Calculated properties

## triclinic CuC2O2N2H10Cl2 [P-1, No. 2]
r2SCAN+rVV10 results
N-projected mean phonon frequency: 663 cm⁻¹
H-projected mean phonon frequency: 1720 cm⁻¹
Cu-projected mean phonon frequency: 168 cm⁻¹
C-projected mean phonon frequency: 731 cm⁻¹
O-projected mean phonon frequency: 513 cm⁻¹
Cl-projected mean phonon frequency: 156 cm⁻¹

## NaLi3Si6 [Pnma]
r2SCAN meta-GGA results
phonon band centre: 273 cm⁻¹
Debye temperature from the mean phonon frequency: 523 K
max. phononic bandgap width: 0 cm⁻¹
zero-point energy (ZPE): 50.7 meV/atom
specific heat at constant volume at 298 K: 1.00 J/g·K

## cubic CaCu3Ru4O12 [Im-3, No. 204]
r2SCAN meta-GGA results
phonon band centre: 353 cm⁻¹
Debye temperature from the mean phonon frequency: 676 K
max. phononic bandgap width: 38 cm⁻¹
zero-point energy (ZPE): 65.6 meV/atom
specific heat at constant volume at 298 K: 0.466 J/g·K
observed: Debye temperature = 519 K (polycrystal, calorimetric, T³ term of the heat capacity)

## ZnAl2TeSe3 [P1]
r2SCAN+rVV10 results
Zn-projected mean phonon frequency: 140 cm⁻¹
Al-projected mean phonon frequency: 306 cm⁻¹
Te-projected mean phonon frequency: 114 cm⁻¹
Se-projected mean phonon frequency: 148 cm⁻¹

## hexagonal Ta3Se4 [P63/m, No. 176]
r2SCAN meta-GGA results
Ta-projected mean phonon frequency: 134 cm⁻¹
Se-projected mean phonon frequency: 181 cm⁻¹

## Cu2MnGeS4 [I-42m]
r2SCAN meta-GGA results
Cu-projected mean phonon frequency: 116 cm⁻¹
Mn-projected mean phonon frequency: 157 cm⁻¹
Ge-projected mean phonon frequency: 201 cm⁻¹
S-projected mean phonon frequency: 270 cm⁻¹

## delta′-SrSiO3 [P21/c, No. 14]
r2SCAN meta-GGA results
Sr-projected mean phonon frequency: 137 cm⁻¹
Si-projected mean phonon frequency: 590 cm⁻¹
O-projected mean phonon frequency: 479 cm⁻¹

## monoclinic YCuF5 [C2/c, No. 15]
r2SCAN meta-GGA results
Y-projected mean phonon frequency: 202 cm⁻¹
Cu-projected mean phonon frequency: 217 cm⁻¹
F-projected mean phonon frequency: 275 cm⁻¹

## LiGa(SeO3)2 [I-42d]
r2SCAN meta-GGA results
Li-projected mean phonon frequency: 375 cm⁻¹
Ga-projected mean phonon frequency: 226 cm⁻¹
Se-projected mean phonon frequency: 259 cm⁻¹
O-projected mean phonon frequency: 454 cm⁻¹

## orthorhombic KGd2CuSe4 [Cmcm, No. 63]
r2SCAN+rVV10 results
K-projected mean phonon frequency: 119 cm⁻¹
Gd-projected mean phonon frequency: 105 cm⁻¹
Cu-projected mean phonon frequency: 118 cm⁻¹
Se-projected mean phonon frequency: 140 cm⁻¹

## Cu2MgO4 [R3m]
r2SCAN meta-GGA results
phonon band centre: 362 cm⁻¹
Debye temperature from the mean phonon frequency: 694 K
max. phononic bandgap width: 39 cm⁻¹
zero-point energy (ZPE): 67.3 meV/atom
specific heat at constant volume at 298 K: 0.621 J/g·K

## scacchite (MnCl2) [R-3m]
r2SCAN+U+rVV10 results
Mn-projected mean phonon frequency: 151 cm⁻¹
Cl-projected mean phonon frequency: 177 cm⁻¹

## monoclinic C6H4HgN4S2 [C2/c, No. 15]
r2SCAN+rVV10 results
Hg-projected mean phonon frequency: 64 cm⁻¹
C-projected mean phonon frequency: 809 cm⁻¹
N-projected mean phonon frequency: 608 cm⁻¹
H-projected mean phonon frequency: 1671 cm⁻¹
S-projected mean phonon frequency: 242 cm⁻¹

## monoclinic ScGa2MoO6 [C2/c, No. 15]
r2SCAN+U results
Sc-projected mean phonon frequency: 284 cm⁻¹
Ga-projected mean phonon frequency: 251 cm⁻¹
Mo-projected mean phonon frequency: 224 cm⁻¹
O-projected mean phonon frequency: 467 cm⁻¹

## monoclinic NaErCl4 [P2/c, No. 13]
r2SCAN+rVV10 results
Na-projected mean phonon frequency: 157 cm⁻¹
Er-projected mean phonon frequency: 107 cm⁻¹
Cl-projected mean phonon frequency: 160 cm⁻¹

## LiGaW2O8 [P2/c]
r2SCAN meta-GGA results
Li-projected mean phonon frequency: 289 cm⁻¹
Ga-projected mean phonon frequency: 221 cm⁻¹
W-projected mean phonon frequency: 194 cm⁻¹
O-projected mean phonon frequency: 487 cm⁻¹

## monoclinic NaTiVS4 [Cm, No. 8]
r2SCAN meta-GGA results
Na-projected mean phonon frequency: 142 cm⁻¹
Ti-projected mean phonon frequency: 180 cm⁻¹
V-projected mean phonon frequency: 189 cm⁻¹
S-projected mean phonon frequency: 250 cm⁻¹

## monoclinic ordered In0.25Al0.75N [Cm, No. 8]
r2SCAN meta-GGA results
In-projected mean phonon frequency: 180 cm⁻¹
Al-projected mean phonon frequency: 412 cm⁻¹
N-projected mean phonon frequency: 590 cm⁻¹

## tetragonal C12H12Ag2CoN8 [P-421c, No. 114]
r2SCAN+rVV10 results
Ag-projected mean phonon frequency: 117 cm⁻¹
Co-projected mean phonon frequency: 236 cm⁻¹
C-projected mean phonon frequency: 854 cm⁻¹
N-projected mean phonon frequency: 731 cm⁻¹
H-projected mean phonon frequency: 1638 cm⁻¹

## rhombohedral CrHf3Se8 [R-3m, No. 166]
r2SCAN+rVV10 results
Cr-projected mean phonon frequency: 194 cm⁻¹
Hf-projected mean phonon frequency: 107 cm⁻¹
Se-projected mean phonon frequency: 151 cm⁻¹

## chalcopyrite LiGaTe2
r2SCAN+rVV10 results
Li-projected mean phonon frequency: 311 cm⁻¹
Ga-projected mean phonon frequency: 163 cm⁻¹
Te-projected mean phonon frequency: 100 cm⁻¹

## tetragonal AgZn2MnSe4 [I-42m, No. 121]
r2SCAN meta-GGA results
Ag-projected mean phonon frequency: 83 cm⁻¹
Zn-projected mean phonon frequency: 138 cm⁻¹
Mn-projected mean phonon frequency: 174 cm⁻¹
Se-projected mean phonon frequency: 145 cm⁻¹

## FeSi-type OsSi
r2SCAN meta-GGA results
Os-projected mean phonon frequency: 161 cm⁻¹
Si-projected mean phonon frequency: 358 cm⁻¹

## hexagonal NpBr3 [P63/m, No. 176]
r2SCAN+rVV10 results
Np-projected mean phonon frequency: 79 cm⁻¹
Br-projected mean phonon frequency: 116 cm⁻¹

## orthorhombic Ca2MgAsP [Cmc21, No. 36]
r2SCAN meta-GGA results
Ca-projected mean phonon frequency: 167 cm⁻¹
Mg-projected mean phonon frequency: 254 cm⁻¹
As-projected mean phonon frequency: 141 cm⁻¹
P-projected mean phonon frequency: 233 cm⁻¹

## rhombohedral Cu2NiMn3O8 [R-3m, No. 166]
r2SCAN+U results
phonon band centre: 353 cm⁻¹
Debye temperature from the mean phonon frequency: 677 K
max. phononic bandgap width: 0 cm⁻¹
zero-point energy (ZPE): 65.7 meV/atom
specific heat at constant volume at 298 K: 0.564 J/g·K

## triclinic Ba3P4O13 [P-1, No. 2]
r2SCAN meta-GGA results
Ba-projected mean phonon frequency: 97 cm⁻¹
P-projected mean phonon frequency: 634 cm⁻¹
O-projected mean phonon frequency: 499 cm⁻¹

## FeHfSbO6 [P42nm]
r2SCAN+U results
Fe-projected mean phonon frequency: 241 cm⁻¹
Hf-projected mean phonon frequency: 153 cm⁻¹
Sb-projected mean phonon frequency: 241 cm⁻¹
O-projected mean phonon frequency: 458 cm⁻¹

## zircon-type HoVO4
r2SCAN meta-GGA results
Ho-projected mean phonon frequency: 134 cm⁻¹
V-projected mean phonon frequency: 435 cm⁻¹
O-projected mean phonon frequency: 438 cm⁻¹

## monoclinic AgCr3O8 [C2/m, No. 12]
r2SCAN+U results
Ag-projected mean phonon frequency: 92 cm⁻¹
Cr-projected mean phonon frequency: 393 cm⁻¹
O-projected mean phonon frequency: 444 cm⁻¹

## tetragonal CrSnIrO6 [P42nm, No. 102]
r2SCAN+U results
phonon band centre: 409 cm⁻¹
Debye temperature from the mean phonon frequency: 785 K
max. phononic bandgap width: 86 cm⁻¹
zero-point energy (ZPE): 76.1 meV/atom
specific heat at constant volume at 298 K: 0.350 J/g·K

## Sr3ScP3 [Pnma]
r2SCAN+rVV10 results
Sr-projected mean phonon frequency: 112 cm⁻¹
Sc-projected mean phonon frequency: 226 cm⁻¹
P-projected mean phonon frequency: 221 cm⁻¹